RbAgZrCl6 (P-31c) by r2SCAN+rVV10 -> centre of gravity of the occupied Cl 3p states with respect to the top of the valence band -2.56 eV
Rb2HgBrCl3 (Immm) by r2SCAN+rVV10 -> formation energy from the elements -1.58 eV per atom
Ba3Hf2TiO9 (P-3m1), at T = 300 K by r²SCAN -> κ_ph 6.0 W/mK, κ_L (isotopically pure) 6.0 W/mK, κ_L at 100 nm grain size 4.4 W/mK, phonon thermal diffusivity D_ph 2.4 mm²/s, ρc_v 2.46 MJ/(m³ K), heat-capacity-weighted relative anharmonic linewidth (% of phonon frequency) 2.2
In2TeSe (Cm), +1% uniaxial strain along [010] by HSE06+D3 -> calculated smallest valence-to-conduction band gap at the same k-point 1.573 eV, strain energy 0.444 meV/atom, stress along the uniaxial loading direction (positive for tension) 0.431 GPa
La3GeN2 (I4/mmm) by PET-OMat-S (machine-learned potential) -> formation energy from the elements -1.06 eV per atom
WMo2O6 (P321) by r2SCAN+U -> calculated electronic band gap 1.57 eV
hexagonal GaS, -1.5% strain applied along the [11-20] axis by CHGNet 0.3.0+D3(BJ) (machine-learned potential) -> V/N 20.6 A^3/atom [measured: unstrained GaS (P63/mmc): volume = 21.57 Å³/atom (diffraction)]
ScSiH (Cmcm), (130)-oriented surface by r²SCAN -> surface formation energy 0.94 J/m^2
K2VSbSe2S3 (Pm) by an optimally tuned hybrid (PBE-based) -> tuned short-range exact-exchange mixing parameter 36.5 %, spatial spread of the Wannier orbital on which the hybrid functional is tuned 2.43 Å²
F-43m InP(111)B on R-3m Bi2Te2S(0001) by r2SCAN+rVV10 -> work of interfacial separation 0.37 J/m^2, minimum interfacial distance 3.28 angstrom
Bi2MgS4 (C2/m), missing S atom (VS), 4i site at (0.17, 0, 0.68) by HSE06 (remark: further charges may be stable) -> transition level ε(+2/0) measured from the VBM 1.34 eV, transition level ε(+2/0) measured down from the CBM 0.99 eV
C8H9NO4S (P-1) by r2SCAN+rVV10 -> shortest O–S bond length 1.44 angstrom